Calculated properties

| Compound | Space group | System | experiment | Theory | Result |
|---|---|---|---|---|---|
| monoclinic Zr8C4O3 | C2/m, monoclinic | - | - | DFT (r2SCAN) | energy above hull 50 meV/atom; cohesive energy 7.35 eV/atom; states at Fermi level 0.34 per eV per atom; unenhanced Sommerfeld coefficient 12.0 mJ/(mol K²); density 6.80 g/cm³ |
| hexagonal AlAs2O6 | P63, hexagonal | - | - | r2SCAN, harmonic | ratio of the lowest phonon gap's upper edge to its lower (1 if there is no gap) by r2SCAN 1.27; zero-point energy by r2SCAN 81.9 meV per atom; vibrational entropy at 298 K by r2SCAN 153.0 J/(mol K) |
| Mn3CoNiB5 | Cmcm | double counting: fixed, bands: r2scan, kelvin: 600 | - | r2SCAN+DMFT at 600 K with a fixed double counting | magnetic ions' share of the states at the poorer edge of the gap by DMFT, taken as 0 if there is no gap or a wide band sets it 0.00 %; electronic heat capacity coefficient by DMFT 46 mJ/(mol K²) |
| rhombohedral Mg2Au4ZnIn | R-3m, rhombohedral | - | - | DFT (r2SCAN) | energy above hull 24 meV/atom; cohesive energy 3.04 eV/atom; states at Fermi level 0.27 per eV per atom; unenhanced Sommerfeld coefficient 5.04 mJ/(mol K²); density 12.02 g/cm³; formation energy with spin-orbit coupling -0.419 eV/atom |
| C40 CrSi2 | - | - | linear thermal expansion coefficient 12.1 10⁻⁶/K (powder, 295 to 800 K, X-ray diffraction of Dasgupta et al.), linear thermal expansion coefficient 14.58 10⁻⁶/K (in the basal plane, 295 to 800 K, powder X-ray diffraction), linear thermal expansion coefficient 7.4 10⁻⁶/K (along c, 293 to 873 K), Grüneisen parameter 2 (295 K, approximate), heat capacity 63.73 J/(mol K) (300 K) | DFT-PBEsol | lowest optical phonon at the zone centre (negative if imaginary) 205.3 cm⁻¹; mean linear thermal expansion coefficient at 300 K 7.530 10⁻⁶/K; thermal expansion coefficient across the c axis at 300 K 8.126 10⁻⁶/K; thermal expansion coefficient along the c axis at 300 K 6.338 10⁻⁶/K; mean Grüneisen parameter at 300 K 1.646; heat capacity at constant pressure at 300 K 61.38 J/(mol K) |
| VW | Fd-3m | - | - | PBEsol+DMFT | electronic heat capacity coefficient γ 5.706 mJ/(mol K²) |
| tetragonal TiCd2 | P4/nmm, tetragonal | - | - | PBEsol+DMFT | electronic heat capacity coefficient γ 6.033 mJ/(mol K²) |
| tetragonal LaAg6Al2 | P4/mmm, tetragonal | - | - | DFT (r2SCAN) | energy above hull 39 meV/atom; cohesive energy 3.35 eV/atom; states at Fermi level 0.39 per eV per atom; unenhanced Sommerfeld coefficient 8.28 mJ/(mol K²); density 7.87 g/cm³ |
| tetragonal Y2Cu4Ga3Si | P-4m2, tetragonal | - | - | DFT (r2SCAN) | energy above hull 44 meV/atom; cohesive energy 4.18 eV/atom; states at Fermi level 0.40 per eV per atom; unenhanced Sommerfeld coefficient 9.5 mJ/(mol K²); density 6.74 g/cm³ |
| monoclinic Ti11Se4 | C2/m, monoclinic | - | - | DFT (r2SCAN) | vibrational entropy (50 K) 20 J/(mol K); vibrational entropy (100 K) 105 J/(mol K); vibrational entropy (200 K) 284 J/(mol K); vibrational entropy (298 K) 416 J/(mol K); vibrational entropy (600 K) 664 J/(mol K); vibrational entropy (1000 K) 854 J/(mol K) |
| ZrCoIrSn | F-43m | - | - | DFT (r2SCAN) | energy above hull 35 meV/atom; cohesive energy 5.79 eV/atom; states at Fermi level 0.04 per eV per atom; unenhanced Sommerfeld coefficient 0.32 mJ/(mol K²); density 11.49 g/cm³; formation energy with spin-orbit coupling -0.580 eV/atom |
| monoclinic Zr4Ti2In3N3 | C2/c, monoclinic | - | - | DFT (r2SCAN) | energy above hull 24 meV/atom; cohesive energy 5.67 eV/atom; states at Fermi level 0.44 per eV per atom; unenhanced Sommerfeld coefficient 12.5 mJ/(mol K²); density 7.14 g/cm³ |